First-principles data

## Y2Sc12Se15S (space group P-4m2)
r2SCAN meta-GGA results
a: 7.718 Å
cell parameter along the c axis: 10.91 Å

## V4Mn5Mg7O16 (space group No. 99)
r²SCAN+U results
heat of formation: -2.46 eV/atom

## V3Se2 (space group No. 139)
rVV10 results
lowest ω_opt(Γ) (< 0 if imaginary): 63.32 cm^-1

## Al2TiMg5 (space group No. 21)
MACE-MPA-0 (machine-learned potential) results
lowest ω_opt(Γ) (< 0 if imaginary): 98.37 cm^-1

## OsLi6N4 (space group No. 137)
GGA-PBEsol results
bulk modulus K: 86 GPa

## Zn2Au2Ba3As4 (space group No. 164)
r2SCAN meta-GGA results
volume: 26.3 Å^3/atom

## SnZn2Ba2Si (space group No. 187)
r2SCAN meta-GGA results
density of states at the Fermi level: 0.22 per eV per atom

## Ni2W (space group No. 191), (10-10)-oriented surface, film 14.0 angstroms in thickness
WC results
remark: doubtful: it includes the strain energy of another functional's geometry
surface energy per unit area: 3.00 J/m^2

## Sn2NiBa (space group No. 166)
r2SCAN meta-GGA results
size of the Ni NMR quadrupolar coupling C_Q: 6.58 MHz
highest nuclear quadrupole resonance frequency of nickel: 3.29 MHz

## AlZr4Ge (space group No. 97)
r²SCAN+SOC results
electronic density of states near the Fermi level (within about 0.2 eV): 0.689 states/eV per atom

## NdSe2 (space group P21/c)
r²SCAN+rVV10 shifted to the HSE06 gap results
a-axis refractive index at 589 nm: 3.17
index of refraction along c at a wavelength of 589 nm: 4.94
refractive index along the b axis at 589 nm: 5.02

## fluorite-type SrCl2 (space group Fm-3m), -1.6% uniaxial strain along [110]
r2SCAN meta-GGA results
computed VBM–CBM gap: 5.98 eV
lab value: unstrained SrCl2 (Fm-3m): band gap = 7.5 eV

## AuPt2 (space group No. 164)
r2SCAN meta-GGA results
Pt 5d orbital occupancy per atom: 9.0
mean energy of the filled platinum 5d states measured from the Fermi level: -3.02 eV
Au 5d orbital occupancy per atom: 9.7
mean energy of the filled gold 5d states measured from the Fermi level: -4.29 eV

## GaN(000-1) contacted by Zr2Ga
r2SCAN meta-GGA results
interfacial energy σ: -2.21 J/m^2

## Sb2AsSe2 (space group No. 12), n-type carriers
r²SCAN + spin-orbit coupling results
remark: The undoped crystal's own electrons and holes change the coefficient by 10 μV/K or more up to 10¹⁸ per cm³ at 300 K, up to 10¹⁹ at 600 K and up to 10²⁰ at 900 K, and the second set's often at heavier doping and lower temperature too. Those values hang on the gap, and on giving electrons and holes the same relaxation time. r2SCAN usually makes a gap too narrow. HSE06 gives these bands a gap of 0.29 eV
maximum power factor divided by relaxation time at 300 K: 5.4 ×10¹⁰ W/(m K² s)
maximum power factor divided by relaxation time at 600 K: 19 ×10¹⁰ W/(m K² s)
maximum power factor divided by relaxation time at 900 K: 39 ×10¹⁰ W/(m K² s)

## ordered Mg0.4Cd0.6Te (space group No. 5)
r2SCAN meta-GGA results
computed VBM–CBM gap: 1.90 eV
lab value: Mg0.4Cd0.6Te (alloy, F-43m): band gap = 2.35 eV (film, 5 K)

## HfO2 (space group Pca21), temperature: 300
Boltzmann equation in PET-OMat, on a structure that the potential relaxed and DFT didn't results
fractional contribution of the wave-like channel to κ_ph at T = 300 K from the BTE using a machine-learning potential (MLP): 4.92 %
4-phonon scattering normalised by total scattering for heat-transporting modes at 300 K (phonon Boltzmann equation, MLFF): 3.6 %
phonon mean free path at 50% cumulative lattice thermal conductivity at 300 K (BTE, machine-learning potential): 28.2 nm
κ_lat (a axis, 300 K, MLIP-BTE): 8.28 W/(m·K)
b-axis lattice thermal conductivity at 300 K (machine-learned interatomic potential, phonon BTE): 8.27 W/(m·K)
lattice contribution to the c-axis thermal conductivity at 300 K from Boltzmann transport theory with a machine learning potential (MLP): 8.78 W/(m·K)
lab value: HfO2 (monoclinic, P21/c): thermal conductivity = 1.14 W/(m K); HfO2 (phase not stated): thermal conductivity = 1.14 W/(m K) (298 to 698 K)

## NbLaSr2O6 (space group No. 14)
HSE06 hybrid DFT results
high-frequency relative permittivity: 4.05
refractive index (RI): 2.01
linear birefringence: 0.019
normal-incidence reflectance below the band gap: 0.113
optical polarizability: 18.1 Å³ per formula unit

## Mo2Ta2CN (space group No. 44)
GGA-PBEsol results
lowest ω_opt(Γ) (< 0 if imaginary): 151.0 cm^-1
electron-phonon coupling constant λ: 0.498
electron MFP at 300 K: 4.603 nm

## Cu3Tb7Te12 (space group No. 1)
HSE06 hybrid DFT results
remark: 4f levels left out
computed VBM–CBM gap: 0.91 eV

## ZnLu2Se4 (space group No. 227)
HSE06 hybrid DFT results
computed VBM–CBM gap: 1.08 eV

## Fe4UP12 (space group No. 204), (110)-oriented surface, half a plane of Fe2P2 termination above 2 P, from the bulk band edges
r2SCAN meta-GGA results
VBM depth below vacuum: 5.01 eV

## Ir3RuHf4 (space group No. 139)
r2SCAN meta-GGA results
Bader partial charge averaged over Hf sites: 1.73 e
Bader partial charge averaged over Ru sites: -1.18 e
Bader partial charge averaged over Ir sites: -1.91 e

## crystalline TaN on top of amorphous Al2O3, interfacial oxygen 4.5 nm⁻²
r2SCAN meta-GGA results
remark: a learned potential made the glass; this method failed its lab check
EWF: 5.671 eV

## CuY2O4 (space group No. 64), (111)-oriented surface, 2 O termination above 2 Y, from the bulk band edges
r2SCAN meta-GGA results
conduction band minimum below the vacuum level: 4.31 eV

## CuBSeS (space group No. 9), selenium vacancy, in the growth environment that most promotes this defect
r²SCAN with HSE06 band edges results
formation energy in the +2 charge state with the Fermi level at the valence band maximum: 1.73 eV
formation energy in the +1 charge state with the Fermi level at the valence band maximum: 2.54 eV
formation energy in the 0 charge state with the Fermi level at the valence band maximum: 2.40 eV
formation energy in the -1 charge state with the Fermi level at the valence band maximum: 3.55 eV
formation energy in the -2 charge state with the Fermi level at the valence band maximum: 5.33 eV

## Ac3La (space group No. 194)
r2SCAN meta-GGA results
calculated density: 7.61 g/cm^3
energy relative to competing phases: 23 meV per atom
cohesive energy (E_coh): 3.62 eV/atom
electronic DOS g(E_F): 1.68 per eV per atom

## TiAl2Cl8 (space group No. 15)
r²SCAN+U+rVV10 results
B/G: 1.78
longitudinal wave velocity: 3.09 km s⁻¹
transverse speed of sound: 1.75 km s⁻¹
average sound velocity: 1.95 km s⁻¹
Debye temperature θ_D: 197 K
amorphous limit of the lattice thermal conductivity: 0.42 W/(m·K)

## SnZnAgNaS4 (space group No. 82), (100) biaxial strain, ε = +1%
DD-r²SCANH results
computed VBM–CBM gap: 2.40 eV

## ordered Hf0.5Zr0.5O2 (space group No. 7), pair made of magnesium at the hafnium position and yttrium at the zirconium position, ordered alloy phase
PBE0 results
remark: the host may rearrange around Mg_Hf–Y_Zr(0)
(1-/0) thermodynamic transition level above the valence band edge: 1.55 eV

## GaAg2BO4 (space group No. 82), (100)-oriented surface, film 12.1 angstroms in thickness
HSE03 results
conduction band minimum below the vacuum level: 3.98 eV

## AuFe4Hf (space group No. 216)
r2SCAN meta-GGA results
total magnetic moment per atom: 1.53 μ_B/atom